DFT results

hcp Re, +1.2% biaxial strain in the (0001) plane | DFT (r2SCAN) | lowest optical phonon at the zone centre (negative if imaginary): 36.23 cm⁻¹ | resistivity from phonons at 300 K (in the basal plane): 22.94 μΩ cm | resistivity from phonons at 300 K (along c): 16.37 μΩ cm | electron-phonon coupling constant λ: 1.035 | electrons' mean free path at 300 K: 3.667 nm [expt.: unstrained Re (P63/mmc): electron–phonon coupling constant 0.46 (by McMillan's formula, McMillan formula from Tc and Debye temperature); unstrained Re (hcp, P63/mmc): resistivity 21.02 μΩ cm (single crystal, in the basal plane, 300 K), resistivity 17.63 μΩ cm (single crystal, along c, 300 K)]
tetragonal YScN2 (P-4m2, #115) | PET-OMat-S+D3(BJ) (machine-learned potential) | lowest optical phonon at the zone centre (negative if imaginary): 198.3 cm⁻¹ | mean lattice thermal conductivity at 300 K: 44.38 W/(m K) | lattice thermal conductivity across the c axis at 300 K: 49.61 W/(m K) | lattice thermal conductivity along the c axis at 300 K: 33.90 W/(m K) | mean lattice thermal conductivity at 300 K with a single isotope of each element: 44.39 W/(m K)
rhombohedral NaAsCO (R3m, #160) | DFT (PBEsol) | lowest optical phonon at the zone centre (negative if imaginary): 10.68 cm⁻¹ | mean electronic relative permittivity: 2.587 | long-wavelength refractive index (mean over directions): 1.608 | birefringence (extraordinary less ordinary index): 0.152
delafossite CuAlO2 (R-3m, #166), -0.5% biaxial strain in the (0001) plane | DFT (PBEsol) | lowest optical phonon at the zone centre (negative if imaginary): 153.2 cm⁻¹ | mean lattice thermal conductivity at 300 K: 65.67 W/(m K) | lattice thermal conductivity across the c axis at 300 K: 60.53 W/(m K) | mean lattice thermal conductivity at 300 K with a single isotope of each element: 66.65 W/(m K) [expt.: unstrained CuAlO2 (delafossite, R-3m): thermal conductivity 3.5 W/(m K) (298 K, bulk material)]
monoclinic Hf2PtNiSi2 (P2_1/m, #11) | MACE-MPA-0 (machine-learned potential) | lowest optical phonon at the zone centre (negative if imaginary): 82.81 cm⁻¹
zinc-blende AlAs (F-43m), +1.5% biaxial strain in the (110) plane | DFT (PBE) | lowest optical phonon at the zone centre (negative if imaginary): 333.4 cm⁻¹
orthorhombic VW2MoC4 (Pmm2, #25) | DFT (r2SCAN) | lowest optical phonon at the zone centre (negative if imaginary): 169.2 cm⁻¹
CaGa2 (R-3m) | DFT (PBEsol) | lowest optical phonon at the zone centre (negative if imaginary): 130.0 cm⁻¹
LiAlSi (F-43m), +2% biaxial strain in the (110) plane | DFT (r2SCAN) | lowest optical phonon at the zone centre (negative if imaginary): 331.0 cm⁻¹
AlB2-type ZrB2, -1.6% biaxial strain in the (11-20) plane | DFT (r2SCAN) | lowest optical phonon at the zone centre (negative if imaginary): 464.8 cm⁻¹ | electron-phonon coupling constant λ: 0.123 | electrons' mean free path at 300 K: 51.64 nm
hcp Cd, at 3 GPa | DFT-LDA | lowest optical phonon at the zone centre (negative if imaginary): 50.10 cm⁻¹
blue gold (AuIn2), +1% biaxial strain in the (111) plane | DFT (r2SCAN) | lowest optical phonon at the zone centre (negative if imaginary): 112.0 cm⁻¹ | resistivity from phonons at 300 K (in the basal plane): 8.201 μΩ cm | resistivity from phonons at 300 K (along c): 8.440 μΩ cm | electron-phonon coupling constant λ: 0.428 | electrons' mean free path at 300 K: 14.47 nm [expt.: unstrained AuIn2 (Fm-3m): resistivity 6.3 μΩ cm (273 K), resistivity 8 μΩ cm (295 K, quoted from Jan et al.)]
Ti5W3 (Im-3m) | PET-OMat-S (machine-learned potential) | lowest optical phonon at the zone centre (negative if imaginary): -70.00 cm⁻¹
K2PtCl6-type Rb2WCl6 | DFT (PBEsol) | lowest optical phonon at the zone centre (negative if imaginary): 54.33 cm⁻¹
InBP2 (R3m) | DFT (PBE) | lowest optical phonon at the zone centre (negative if imaginary): 90.37 cm⁻¹
tetragonal ordered AlSb0.25As0.75 (I-42m, #121) | GFN1-xTB (tight binding) | lowest optical phonon at the zone centre (negative if imaginary): 22.91 cm⁻¹
tetragonal MoRhCo2 (P4/mmm, #123) | MACE-MPA-0 (machine-learned potential) | lowest optical phonon at the zone centre (negative if imaginary): 110.1 cm⁻¹
white tin (Sn), +1.5% biaxial strain in the (001) plane | DFT (PBEsol) | lowest optical phonon at the zone centre (negative if imaginary): 40.19 cm⁻¹ | resistivity from phonons at 300 K (in the basal plane): 9.204 μΩ cm | resistivity from phonons at 300 K (along c): 13.42 μΩ cm | electron-phonon coupling constant λ: 0.790 | electrons' mean free path at 300 K: 8.598 nm [expt.: unstrained Sn (I41/amd): electron–phonon coupling constant 0.72 (inversion of superconducting tunnelling spectra); unstrained Sn (tetragonal, I41/amd): resistivity 9.9 μΩ cm (single crystal, in the basal plane, 293 K), resistivity 13.3 μΩ cm (along c, 298 K)]
InGaSeTe (R3m) | DFT-LDA | lowest optical phonon at the zone centre (negative if imaginary): 41.99 cm⁻¹
trigonal CaZn2As2 (P-3m1, #164) | DFT (PBEsol) | lowest optical phonon at the zone centre (negative if imaginary): 60.96 cm⁻¹ | mean lattice thermal conductivity at 300 K: 4.514 W/(m K) | lattice thermal conductivity across the c axis at 300 K: 5.357 W/(m K) | lattice thermal conductivity along the c axis at 300 K: 2.830 W/(m K) | mean lattice thermal conductivity at 300 K with a single isotope of each element: 4.559 W/(m K)
hexagonal CdS (P6_3/mmc, #194) | DFT (PBEsol) | lowest optical phonon at the zone centre (negative if imaginary): 60.10 cm⁻¹
α′-Ag3In | DFT (PBEsol) | lowest optical phonon at the zone centre (negative if imaginary): 97.31 cm⁻¹ | electron-phonon coupling constant λ: 0.300 | electrons' mean free path at 300 K: 18.58 nm
rhombohedral Li5Zr2 (R-3m, #166) | DFT (PBEsol) | lowest optical phonon at the zone centre (negative if imaginary): 86.54 cm⁻¹ | resistivity from phonons at 300 K (in the basal plane): 80.25 μΩ cm | resistivity from phonons at 300 K (along c): 75.02 μΩ cm | electron-phonon coupling constant λ: 0.701 | electrons' mean free path at 300 K: 2.345 nm
AuAg2Sn (P-6m2) | DFT (PBEsol) | lowest optical phonon at the zone centre (negative if imaginary): 43.80 cm⁻¹ | electrons' mean free path at 300 K: 10.16 nm
Ta3Ni (Pm-3m) | EAM (force field) | lowest optical phonon at the zone centre (negative if imaginary): 115.8 cm⁻¹
tetragonal NaSnSb (P4/nmm, #129) | DFT (PBEsol) | lowest optical phonon at the zone centre (negative if imaginary): 45.63 cm⁻¹
tetragonal CaPbHf2O6 (P4mm, #99) | MACE-MPA-0 (machine-learned potential) | lowest optical phonon at the zone centre (negative if imaginary): -48.57 cm⁻¹
OsO2 (P42/mnm) | DFT (PBE) | lowest optical phonon at the zone centre (negative if imaginary): 151.6 cm⁻¹
hexagonal ordered Mg0.5Zn0.5O (P-6m2, #187), +2% uniaxial strain along [1-100] | DFT (PBEsol) | lowest optical phonon at the zone centre (negative if imaginary): 193.2 cm⁻¹
w-BN (P6_3mc, #186), -1% biaxial strain in the (10-10) plane | PET-OMat-S (machine-learned potential) | lowest optical phonon at the zone centre (negative if imaginary): 454.2 cm⁻¹ | mean lattice thermal conductivity at 300 K: 700.7 W/(m K) | lattice thermal conductivity across the c axis at 300 K: 725.5 W/(m K) | lattice thermal conductivity along the c axis at 300 K: 651.3 W/(m K) | mean lattice thermal conductivity at 300 K with a single isotope of each element: 1283 W/(m K) [expt.: unstrained BN (P63/mmc): thermal conductivity 3.3 W/(m K) (along c, 295 K, thermoreflectance); unstrained BN (cubic, F-43m): thermal conductivity 6 W/(cm K), or 600 W/(m K) (300 K); unstrained BN (phase not stated): thermal conductivity 390 W/(m K) (in the basal plane, 300 K, pyrolytic, parallel to layers, 95.6% dense)]
tetragonal LaC2 | DFT (r2SCAN) | lowest optical phonon at the zone centre (negative if imaginary): 281.8 cm⁻¹
kotulskite (PdTe) (P63/mmc), at 3 GPa | rev-vdW-DF2 | lowest optical phonon at the zone centre (negative if imaginary): 85.72 cm⁻¹